cubic LiBr(100) on rhombohedral Ba2NF(10-14) was studied in r2SCAN+rVV10, where its work of separation per unit area equals 0.694 J/m2, its shortest nearest-neighbor distance across the interface equals 1.93 Å and its interface dipole barrier equals 1.94 eV.
CaVAs2O7 in P21/c was studied in hybrid DFT (HSE06), where its largest unsigned sphere-projected magnetic moment among vanadium sites equals 0.71 μB.
Ti2AlN in P63/mmc was studied in optB86b-vdW, where its E_form equals -1.28 eV per atom.
Within DFT (r2SCAN), a neutral N vacancy in Fe3PtN in Pm-3m (N-rich) is found to have an unrelaxed E_form of 1.09 eV and a change in net magnetic moment of 0.8 μB.
Ca2CoRhN2 in Pmmm was studied in DFT (r2SCAN), where its DOS at the Fermi level equals 0.32 per eV per atom.
Within DFT (r2SCAN), Ba8CaAu4 in C2/m is found to have a Ca quadrupolar coupling constant CQ (absolute value) of 0.538 MHz and a frequency of the uppermost Ca NQR line of 0.115 MHz.
CrBiTe2 in R-3m (under 4.5 GPa) was studied in DFT-PBEsol, where its computed bandgap energy equals 0.00 eV.
BaSr4Te5 in I4/mmm was studied in r2SCAN+rVV10, where its electron effective mass in the ab plane equals 0.28 mₑ and its effective mass of electrons along the crystallographic c axis equals 2.4 mₑ.
Within DFT (r2SCAN), Na3SnSi3O9F in C2/m (remark: without LO-TO splitting) is found to have a highest-frequency Γ mode without LO–TO splitting of 1112 cm-1.
Within r2SCAN+rVV10, Ni2PtAl3 in Cmmm is found to have an average DOS within approximately ±0.2 eV of the Fermi level of 0.379 states/eV per atom.
Within r2SCAN+rVV10, the neutral point defect Sn_In (site 2 of 4) in In9GaSn2 in P4/mmm (supercell size: 24 atoms, reference: pure elements) is found to have an energy of formation of 0.12 eV.
Within hybrid DFT (HSE06), the point defect Ti_Ta (site 2 of 2) in HfTa2NbC4 in Pmm2 (1/8 substitution) is found to have an energy of substitution of -0.65 eV.
MgThUO6 in P-31c was studied in DFT (r2SCAN), where its atomic volume equals 14.2 Å³/atom.
Within hybrid DFT (HSE06), SrNb2O6 in Pbcn (remark: without LO-TO splitting) is found to have a highest-frequency Γ mode without LO–TO splitting of 934 cm-1.
Within r2SCAN + spin-orbit coupling, Fe2Ni8Pd in C2/m is found to have a spin-only magnetisation of 1.14 T.
Within r2SCAN+rVV10, Rb2MgCdBi2 in P-4m2 is found to have an atomic volume of 35.2 Å³/atom.
The point defect Ca_i in SrCa5O6 in C2/m (at the allowed chemical potentials that minimize its formation energy) was studied in r2SCAN with HSE06 band edges (remark: further charges may be stable), where its charge-state 0 formation energy (EF at the VB maximum) equals 8.54 eV.
The neutral point defect V_N (next to 5 Sc and 1 Y) in YSc7N8 in Fm-3m (supercell size: 32 atoms, reference: pure elements) was studied in DFT-PBEsol (remark: doubtful), where its energy of formation equals 3.35 eV.
Sr2InRuO6 in C2/m was studied in DFT (r2SCAN), where its Weiss constant θ equals -101 K.
Within r2SCAN + spin-orbit coupling, electrons in Li2W2O7 in P-1 (remark: The electrons are so heavy that they may hop rather than move in bands, which the calculation assumes) is found to have a maximum S²σ/τ at 300 K of 3.6 ×10¹⁰ W/(m K² s), a maximum S²σ/τ at 600 K of 3.5 ×10¹⁰ W/(m K² s) and a maximum S²σ/τ at 900 K of 3.3 ×10¹⁰ W/(m K² s).
Within r2SCAN+rVV10 with HSE06 band edges, the cubic RbCl(100)/B1 MgO(100) interface is found to have a valence band discontinuity ΔEv (positive if higher in RbCl) of -0.89 eV and a conduction band discontinuity ΔEc (positive if higher in RbCl) of -1.29 eV.
Within DFT (r2SCAN), two-layer pseudowollastonite (calcium metasilicate) is found to have a bandgap pressure coefficient αP of 35.7 meV/GPa, a computed band-gap deformation potential dE_g/d ln V of -3.12 eV, a computed volume deformation potential of the minimum direct band gap of -2.79 eV and a K of 87.5 GPa. Experimentally, CaSiO3 (C2/c) has a bulk modulus of 81 GPa (single crystal, single-crystal XRD in diamond anvil cell to 10 GPa).
The Hf_Al–N_O center in α-aluminum oxide in R-3c was studied in DFT (r2SCAN) (remark: Hf_Al–N_O(+4) may not be converged), where its metastable trap level Et − Ev (+4/+3) equals -0.56 eV.
D022 WNi3 (under 5 GPa) was studied in optB86b-vdW, where its computed bandgap energy equals 0.00 eV.